r²SCAN+U gives Cr₂PaSbO₈ (No. 119) a formation energy of -2.33 eV per atom.
r²SCAN+rVV10 with HSE06 band edges predicts that a selenium vacancy in SrBiSe₂F (No. 129) (site 2c at 0.25 0.25 0.81, in the growth that favours it most) (remark: further charges may be stable; By its imaginary polar vibration the perfect crystal would distort at 0 K, and these numbers are for the undistorted form) has a formation energy with Fermi level at valence band top (charge +2) of -0.82 eV, a formation energy with Fermi level at valence band top (charge +1) of 0.17 eV and a formation energy with Fermi level at valence band top (charge 0) of 1.17 eV.
HSEsol predicts that Sc₄Zn₃CdSn₄ (No. 44) (remark: doubtful: the cell and its end members may not have kept one structure) has an energy of mixing from ScZnSn and ScCdSn in the P63/mmc structure of 7.833 meV/atom.
mBJ gives Y₂SnGeO₇ (No. 8) (remark: doubtful) a hole mass (harmonic mean over directions) of 4.508 m_e.
G0W0@r²SCAN, with spin-orbit coupling where it matters, averaged at 300 K, over all directions predicts that Sr₂Sn (No. 62) has a mean hole mass by G0W0 of 0.44 mₑ.
HSE06 hybrid DFT gives the (100) surface plane of La₂ZrS₅ (No. 62) (ZrS termination above 2 S, from the bulk band edges) a surface ionization energy of 5.89 eV.
r²SCAN+rVV10 gives the (101̄7) surface plane of yttrium triiodide (No. 148) (I termination above I and Y) an outer atoms move out from slab middle (I) of -0.06 Å.
r2SCAN meta-GGA gives Sc₂MgRh (No. 71) an electrons per atom (filled shells, Sc 3d) of 2.0, a band centre from the Fermi level (filled shells, Sc 3d) of -1.59 eV, an electrons per atom (filled shells, Rh 4d) of 8.5 and a band centre from the Fermi level (filled shells, Rh 4d) of -2.70 eV.
r2SCAN meta-GGA predicts that K₃YSi₂O₇ (No. 194) has a mean Bader charge (K) of 0.85 e, a mean Bader charge (Y) of 2.30 e, a mean Bader charge (Si) of 3.31 e and a mean Bader charge (O) of -1.64 e.
r²SCAN+U predicts that double perovskite barium lutetium tantalate has a bulk modulus of 157 GPa.
WC predicts that BaRuAs (No. 129) (on the lattice of BaRuP) has a density of states within about 0.2 eV of the Fermi level of 0.708 states/eV per atom.
HSE06 hybrid DFT gives PaOBr (C2/m) a calculated least direct gap of 1.06 eV.
DFT (PBEsol) predicts that Li₂InGaS₄ (No. 82) (at 8 GPa) has a lowest optical phonon at the zone centre (negative if imaginary) of 73.27 cm⁻¹, a mean electronic relative permittivity of 5.365, a long-wavelength refractive index (mean over directions) of 2.316 and a birefringence (extraordinary less ordinary index) of 0.042.
r²SCAN+U predicts that ZnMnTeO6 (P-31c) (at 600 K) has a frequency below which heat is carried (50%) of 75 cm-1 and a frequency below which heat is carried (90%) of 334 cm-1.
r2SCAN meta-GGA predicts that magnesium aluminium oxide (No. 156) (at 300 K) has a lattice thermal conductivity of 25 W/(m K), an isotopically pure lattice thermal conductivity of 26 W/(m K), a lattice thermal conductivity in 100 nm grains of 13 W/(m K), a lattice thermal diffusivity of 8.7 mm²/s, an isochoric heat capacity of 2.90 MJ/(m³ K) and a heat capacity weighted anharmonic linewidth percent of frequency of 0.79. In experiments on MgAl2O4 (spinel, Fd-3m), the thermal conductivity is 14.6 W/(m K) (300 K).
DFT (PBEsol) gives Au₂AgGa (No. 139) (on the lattice of Pt2AgGa) a lowest optical phonon at the zone centre (negative if imaginary) of 86.83 cm⁻¹.
HSE06 hybrid DFT predicts that tungsten substituting for hafnium in non-crystalline HfO₂ (remark: this method missed its lab check; a learned potential made the glass) has a standard deviation over sites of the vertical level above valence band (charge +2 to +1) of 0.26 eV, a standard deviation over sites of the vertical level above valence band (charge +1 to +2) of 0.17 eV, a standard deviation over sites of the vertical level above valence band (charge +1 to 0) of 0.26 eV, a standard deviation over sites of the vertical level above valence band (charge 0 to +1) of 0.26 eV and a standard deviation over sites of the vertical level above valence band (charge -1 to 0) of 0.23 eV.
r2SCAN meta-GGA predicts that LiYMgWN₄ (No. 33) has a static dielectric constant of 10.9.
r²SCAN+rVV10 predicts that C₁₆H₁₇NSi (No. 11) has a volume of 9.3 Å³ per atom.
r²SCAN+rVV10 gives non-crystalline GeTeSe (atomic ratio Ge:Te:Se = 16:34:50) (remark: a learned potential made the glass) a mean Born charge (Ge) of 2.63 e, a mean Born charge (Se) of -1.25 e and a mean Born charge (Te) of 0.58 e.
r²SCAN+rVV10 gives C₈H₈Ag₂N₆O₇S (No. 9) a hole density of states mass of 18 m_e, an effective density of valence states at 300 K of 1.9e+21 per cm³ and a distance to the next valence band of 0.00 eV.
r2SCAN meta-GGA predicts that Hf₂CS MAX phase has a permittivity at 633 nm (ε1) of -3.6 and a permittivity at 633 nm (ε2) of 11.
r²SCAN with HSE06 band edges gives germanium substituting for aluminum in TiFeRhAl (No. 216) (in the growth that favours it most) a formation energy with Fermi level at valence band top (charge +1) of 0.57 eV and a formation energy with Fermi level at valence band top (charge 0) of 1.86 eV.
r²SCAN+U+rVV10 predicts that Fe₂(NH₃)₁₀OCl₄·8NH₃ (No. 2) has a mean Bader charge (Fe) of 1.83 e, a mean Bader charge (O) of -1.13 e, a mean Bader charge (N) of -1.20 e, a mean Bader charge (H) of 0.41 e and a mean Bader charge (Cl) of -0.78 e.
r²SCAN+rVV10 gives CdC₂H₃PO₃·H₂O (No. 31) an isochoric specific heat at 298 K of 0.703 J/(g K).
PET-OMat-S (machine-learned potential) predicts that CaLiAuAl (No. 36) has a bulk modulus of 45 GPa.
r²SCAN+rVV10 gives RbBa₂NpS₅ (No. 71) a volume of 31.6 Å³ per atom.
r²SCAN+rVV10 with HSE06 band edges predicts that a tellurium-on-mercury antisite defect in ordered Hg₀.₅Cd₀.₅Te (No. 115) (remark: further charges may be stable) has a unpaired electrons (charge +2) of 0.00, a unpaired electrons (charge +1) of 1 and a unpaired electrons (charge 0) of 0.00.
r²SCAN+SOC predicts that Rb₅NpO₆ (No. 12) has a r2SCAN gap with the coupling of 1.26 eV.
r2SCAN meta-GGA gives CdZn₄Se₄Te (No. 160) a formation energy of -0.73 eV per atom.
r²SCAN+U gives Ba₂LaMoO₆ (No. 14) an effective density of valence states at 300 K of 5.7e+20 per cm³, a distance to the next valence band of its spin of 0.00 eV and a distance to the valence top of the other spin of 1.69 eV.
HSE06 hybrid DFT gives Pb₂VO₂(SeO₃)₂Cl (No. 4) a lattice constant a of 8.515 Å, a lattice constant b of 5.314 Å, a lattice constant c of 10.990 Å and a cell angle β of 112.87 degrees. In the lab, it shows a = 8.333, b = 5.317, c = 10.71 Å (single crystal, 293 K, single-crystal X-ray diffraction, on the paper's own axes).